DFT results

CdTe
functional: WC
hole mass (harmonic mean over directions): 0.132 m_e
measured: hole mass = 0.75 m_e (zincblende, 300 K)

Pd
functional: EAM (force field)
volume: 14.7 Å³ per atom
measured: volume = 14.71 Å³/atom (diffraction)

ilmenite-type CuVO₃ (R-3)
functional: r2SCAN
remark: without LO-TO splitting
top optical phonon: 711 cm⁻¹

AgPbOBr (P4/nmm)
functional: r2SCAN+rVV10
calculated band gap: 1.05 eV

NaNiInF₆ (P4₂nm)
functional: r2SCAN+U
calculated least direct gap: 4.61 eV

Cs₂CoMnF₆ (Fm-3m)
functional: r2SCAN+rVV10
splitting of the conduction edge between the spins: 2.15 eV

AlB2-type MoB₂, on the lattice of NbB2
functional: r2SCAN
density of states within about 0.2 eV of the Fermi level: 0.512 states/eV per atom
mean Fermi velocity: 6.318 10⁵ m/s
shear modulus (Hill average): 132.5 GPa
Young's modulus (Hill average): 337.4 GPa
elastic constant C11: 492.3 GPa
elastic constant C12: 99.30 GPa
measured: unstrained MoB2 (phase not stated): Young's modulus = 569 GPa

AlTi₄N₃ (P-6m2)
functional: r2SCAN
energy of formation: -1.59 eV per atom

InP
functional: PBEsol
elastic constant C44: 43.29 GPa
Poisson's ratio (Hill average): 0.293
Vickers hardness (empirical estimate): 4.873 GPa
longitudinal speed of sound in a polycrystal: 4.801 km/s
transverse speed of sound in a polycrystal: 2.599 km/s
elastic Debye temperature: 294.0 K
measured: C44 = 45.6 GPa (zincblende, 300 K), Poisson's ratio = 0.36, microindentation hardness = 4.1 GPa, longitudinal speed of sound = 5.13 km/s, transverse speed of sound = 3.1 km/s (zincblende, 300 K), Debye temperature = 424 K (sphalerite, 200 K, calorimetric, from heat capacity at the stated temperature)

zinc-blende HgSe (F-43m)
functional: r2SCAN
net moment: 0.00 μB per atom

Sr₂Bi₂IBr (P4mm)
functional: r2SCAN
width of the clear window above the lowest plasmon: 0.00 eV
width of the hyperbolic range of photon energy: 2.19 eV
chroma C*: 45
lightness L*: 80
redness a*: -3
yellowness b*: 45

BaSn₂O₅ (Cmmm)
functional: r2SCAN
mean electron mass: 0.22 electron masses

Cs₅Cd₂Tl₁₁ (Cm)
functional: r2SCAN+rVV10
density: 7.61 g/cm³
energy above competing phases: 26 meV/atom
cohesive energy: 1.96 eV/atom
states at Fermi level: 0.28 per eV per atom

Mg₂GeO₄ (Fd-3m), +1.5% biaxial strain in the (001) plane
functional: AM05
mean electron mass: 0.31 electron masses

ScAlN2 (R-3m), -2.4% biaxial strain in the (0001) plane
functional: PBEsol
elastic constant C33: 580.1 GPa
elastic constant C44: 161.3 GPa
energy relative to the unstrained cell: 21.14 meV/atom
mean in-plane stress, positive in tension: -15.02 GPa
Poisson's ratio (Hill average): 0.222
longitudinal speed of sound in a polycrystal: 10.84 km/s

AgYS₂ (Fd-3m)
functional: r2SCAN
density: 5.00 g/cm³
energy above competing phases: 44 meV/atom
cohesive energy: 4.75 eV/atom